Computed values

optB88-vdW predicts that rhombohedral antimony triiodide has an average volume per atom of 41.8 Å³/atom. Measurements on SbI3 (R-3) find a volume of 42.20 Å³/atom (diffraction).
r2SCAN+U+rVV10 gives RbLiFe2Br8 (C2/m) an average volume per atom of 32.3 Å³/atom.
r2SCAN+U gives Ho3VO6 (R-3) an average volume per atom of 13.3 Å³/atom.
r2SCAN gives SbTe2 (C2/m, #12) an average volume per atom of 33.3 Å³/atom.
HSE06 gives BaCuZnAl (R3m, #160) an average volume per atom of 24.7 Å³/atom.
TM predicts that TiVGe (P4/nmm) has an average volume per atom of 14.8 Å³/atom.
EAM (force field) predicts that MgPtAu6 (I4/mmm, #139) has an average volume per atom of 17.0 Å³/atom.
PBEsol gives FeTi3N2 (P63/mmc, #194) an average volume per atom of 10.7 Å³/atom.
HSE06 gives HgGa4P4Se (R3m, #160) an average volume per atom of 21.8 Å³/atom.
SevenNet-l3i5 (machine-learned potential) gives LiPbNO (R3m, #160) an average volume per atom of 15.3 Å³/atom.
PET-OMat-S (machine-learned potential) gives TaAgCu2 (P4/mmm) an average volume per atom of 15.0 Å³/atom.
r2SCAN gives NaGaGeSe3S (P1, #1) an average volume per atom of 27.0 Å³/atom.